PBEsol+DMFT run on ZrPdIn in Cmcm finished: electronic heat capacity coefficient = 4.440 mJ/(mol K²)
r²SCAN+rVV10 run on CoTe2 in P6_3mc finished: E_hull = 35 meV per atom, cohesive energy per atom = 3.49 eV/atom, total density of states (TDOS) at EF = 0.44 per eV per atom, γ_band = 3.15 mJ/(mol K²), crystallographic density Dx = 7.56 g cm⁻³, formation energy per atom including spin-orbit coupling = -0.156 eV/atom; vs experiment: CoTe2 (Pnnm): Sommerfeld coefficient = 12.45 mJ/(mol K²) (below 7 K, from the heat capacity, on a single crystal), formation enthalpy = -19.5 kcal/mol, or -0.282 eV/atom (measured at 603-723 K, corrected to 298 K with estimated heat capacity change, emf cell); CoTe2 (marcasite, Pnnm): cohesive energy = 3.1 eV per atom (atomization enthalpy at 298 K, emf cell), density = 8 g/cm³ (from X-ray cell)
DFT-PBEsol run on TiSiO4 in Cmmm finished: min. optical phonon freq. at Γ (imag. as negative) = 86.84 cm⁻¹, αV/3 (300 K) = 5.795 ×10⁻⁶ K⁻¹, macroscopic Grüneisen parameter at room temperature = 1.437, heat capacity Cp at room temperature = 101.34 J/(mol K), absolute entropy at 298.15 K = 76.08 J/(mol K)
PBEsol+DMFT run on V2MoS8 in Cmm2 finished: electronic heat capacity coefficient = 12.32 mJ/(mol K²)
PBEsol+DMFT run on TiV2Mo in F-43m finished: electronic heat capacity coefficient = 25.584 mJ/(mol K²)
DFT-r2SCAN run on Zr3NbAl12 in P4mm finished: E_hull = 26 meV per atom, cohesive energy per atom = 4.65 eV/atom, total density of states (TDOS) at EF = 0.26 per eV per atom, γ_band = 9.8 mJ/(mol K²), crystallographic density Dx = 4.25 g cm⁻³
PBEsol+DMFT run on IrRh3 in Cmmm finished: electronic heat capacity coefficient = 13.996 mJ/(mol K²)
DFT-r2SCAN run on Pd2PtAg2 in R-3m finished: E_hull = 41 meV per atom, cohesive energy per atom = 3.96 eV/atom, total density of states (TDOS) at EF = 0.74 per eV per atom, γ_band = 8.65 mJ/(mol K²), crystallographic density Dx = 13.12 g cm⁻³, formation energy per atom including spin-orbit coupling = -0.033 eV/atom
DFT-r2SCAN run on Ag2AuSb in P4/mmm finished: E_hull = 94 meV per atom, cohesive energy per atom = 2.89 eV/atom, total density of states (TDOS) at EF = 0.30 per eV per atom, γ_band = 2.80 mJ/(mol K²), crystallographic density Dx = 11.49 g cm⁻³, formation energy per atom including spin-orbit coupling = 0.047 eV/atom
DFT-r2SCAN run on RhAs2 in Pnnm finished: E_hull = 44 meV per atom, cohesive energy per atom = 4.25 eV/atom, total density of states (TDOS) at EF = 0.29 per eV per atom, γ_band = 2.04 mJ/(mol K²), crystallographic density Dx = 7.96 g cm⁻³; vs experiment: RhAs2 (CoSb2 type, P21/c): density = 8.09 g/cm³ (pycnometry)
DFT-r2SCAN run on Sc5PdAg4 in P4/mmm finished: E_hull = 2 meV per atom, cohesive energy per atom = 3.96 eV/atom, total density of states (TDOS) at EF = 0.66 per eV per atom, γ_band = 15.6 mJ/(mol K²), crystallographic density Dx = 6.50 g cm⁻³
PET-MAD, harmonic, on a structure that the potential relaxed and DFT didn't run on Ba3CaGeN4 in P2_12_12_1 finished: edge ratio ν_high/ν_low of the lowest-lying vibrational band gap predicted by an ML potential (1 for a gapless spectrum) = 1.04, ZPE (MLIP) = 48.7 meV per atom, vibrational entropy at 298 K by a learned potential = 251.1 J/(mol K)
DFT-r2SCAN run on ScCo6Ge4 in P-6m2 finished: E_hull = 49 meV per atom, cohesive energy per atom = 4.56 eV/atom, total density of states (TDOS) at EF = 0.58 per eV per atom, γ_band = 15.0 mJ/(mol K²), crystallographic density Dx = 8.06 g cm⁻³
r²SCAN+U run on Ba3CaMo2O9 in C2 finished: lattice vibrational entropy at 50 K = 34 J/(mol K), lattice vibrational entropy at 100 K = 114 J/(mol K), lattice vibrational entropy at 200 K = 260 J/(mol K), lattice vibrational entropy at 298 K = 374 J/(mol K), lattice vibrational entropy at 600 K = 606 J/(mol K), lattice vibrational entropy at 1000 K = 790 J/(mol K)
DFT-r2SCAN run on LaYMgZn in P4mm finished: E_hull = 24 meV per atom, cohesive energy per atom = 3.04 eV/atom, total density of states (TDOS) at EF = 0.93 per eV per atom, γ_band = 8.80 mJ/(mol K²), crystallographic density Dx = 4.88 g cm⁻³
PBEsol+DMFT run on CoIrPt2Si2 in P-4m2 finished: electronic heat capacity coefficient = 13.284 mJ/(mol K²)
DFT-r2SCAN run on ScRuIrIn in Pmmm finished: E_hull = 77 meV per atom, cohesive energy per atom = 5.53 eV/atom, total density of states (TDOS) at EF = 0.43 per eV per atom, γ_band = 4.08 mJ/(mol K²), crystallographic density Dx = 11.46 g cm⁻³, formation energy per atom including spin-orbit coupling = -0.554 eV/atom
DFT-r2SCAN run on Ag3F5 in C2/m finished: E_hull = 17 meV per atom, cohesive energy per atom = 2.90 eV/atom, total density of states (TDOS) at EF = 0.27 per eV per atom, γ_band = 5.12 mJ/(mol K²), crystallographic density Dx = 5.83 g cm⁻³
DFT-r2SCAN run on ZnWN2 in P63/mmc finished: heat capacity at constant volume (50 K) = 11.2 J/(mol K), heat capacity at constant volume (100 K) = 32.0 J/(mol K), heat capacity at constant volume (200 K) = 58.4 J/(mol K), heat capacity at constant volume (298 K) = 74.8 J/(mol K), heat capacity at constant volume (600 K) = 92.0 J/(mol K), heat capacity at constant volume (1000 K) = 96.8 J/(mol K)
PBEsol+DMFT run on Sc3RhGa2 in P4/mmm finished: electronic heat capacity coefficient = 6.630 mJ/(mol K²)
DFT-r2SCAN run on PtSi2 in Fm-3m finished: αV/3 (300 K) = 8.335 ×10⁻⁶ K⁻¹, macroscopic Grüneisen parameter at room temperature = 1.827, heat capacity Cp at room temperature = 67.62 J/(mol K), absolute entropy at 298.15 K = 79.65 J/(mol K)
DFT-r2SCAN run on VMoIr6 in P-6m2 finished: E_hull = 0.0 meV per atom, cohesive energy per atom = 7.09 eV/atom, total density of states (TDOS) at EF = 0.50 per eV per atom, γ_band = 9.36 mJ/(mol K²), crystallographic density Dx = 19.15 g cm⁻³, formation energy per atom including spin-orbit coupling = -0.454 eV/atom
PBEsol+DMFT run on LaCo in P6_3/mmc finished: electronic heat capacity coefficient = 16.756 mJ/(mol K²)
DFT-r2SCAN run on La3PtO7 in Cmcm finished: heat capacity at constant volume (50 K) = 50 J/(mol K), heat capacity at constant volume (100 K) = 109 J/(mol K), heat capacity at constant volume (200 K) = 190 J/(mol K), heat capacity at constant volume (298 K) = 228 J/(mol K), heat capacity at constant volume (600 K) = 261 J/(mol K), heat capacity at constant volume (1000 K) = 270 J/(mol K)
PBEsol+DMFT run on CoIr3 in Pm-3m finished: electronic heat capacity coefficient = 18.232 mJ/(mol K²)
PET-MAD, harmonic, on a structure that the potential relaxed and DFT didn't run on MoPt3P5 in Pca21 finished: edge ratio ν_high/ν_low of the lowest-lying vibrational band gap predicted by an ML potential (1 for a gapless spectrum) = 1.06, ZPE (MLIP) = 46.4 meV per atom, vibrational entropy at 298 K by a learned potential = 233.1 J/(mol K)
DFT-r2SCAN run on YMg4Pd2 in P4_2/mnm finished: E_hull = 47 meV per atom, cohesive energy per atom = 3.23 eV/atom, total density of states (TDOS) at EF = 0.47 per eV per atom, γ_band = 7.77 mJ/(mol K²), crystallographic density Dx = 4.57 g cm⁻³
DFT-r2SCAN run on NiIr in Pmmn finished: E_hull = 56 meV per atom, cohesive energy per atom = 5.85 eV/atom, γ_band = 4.82 mJ/(mol K²), crystallographic density Dx = 16.55 g cm⁻³, formation energy per atom including spin-orbit coupling = 0.024 eV/atom
PBEsol+DMFT run on Co7Al in Fm-3m, biaxially strained by +1.6% in the (001) plane finished: electronic heat capacity coefficient = 85.68 mJ/(mol K²)
PBEsol+DMFT run on MoAlN2 in P3m1 finished: electronic heat capacity coefficient = 9.524 mJ/(mol K²)
DFT-r2SCAN run on CaMg3 in P6_3/mmc finished: min. optical phonon freq. at Γ (imag. as negative) = 73.87 cm⁻¹, αV/3 (300 K) = 21.07 ×10⁻⁶ K⁻¹, linear thermal expansion coefficient perpendicular to the c axis at room temperature = 21.44 ×10⁻⁶ K⁻¹, linear expansion coefficient α∥c at room temperature = 20.34 ×10⁻⁶ K⁻¹, macroscopic Grüneisen parameter at room temperature = 1.338, heat capacity Cp at room temperature = 98.72 J/(mol K)
PBEsol+DMFT run on HfTiGe in P4/nmm, biaxially strained by +3% in the (110) plane finished: electronic heat capacity coefficient = 6.765 mJ/(mol K²)